DFT results

compound; symmetry; measured; method; result
ScPtGaAl; Amm2, no. 38; -; DFT (r2SCAN); compression modulus 127 GPa
BaV13O18; P1; -; r2SCAN+U; m_e* 16.00 m₀
UCu2Si2; I4/mmm, no. 139; ordered moment = 2 μB (for U, neutron powder diffraction); DFT-PBEsol; "elastic stiffness constant C13 114.5 GPa; elastic stiffness constant C33 216.3 GPa; elastic stiffness constant C44 89.53 GPa; largest local magnetic moment (spin contribution) 1.900 Bohr magnetons; polycrystalline Poisson's ratio ν (Hill average) 0.271; longitudinal sound velocity v_l (polycrystalline) 5.190 km s⁻¹"
rubidium germanide (RbGe); P-43n, no. 218; density = 3.63 g/cm³ (cubic); DFT (r2SCAN); "hull distance 0.0 meV/atom; atomization energy per atom 2.59 eV per atom; crystallographic density D_x 3.62 g/cm3"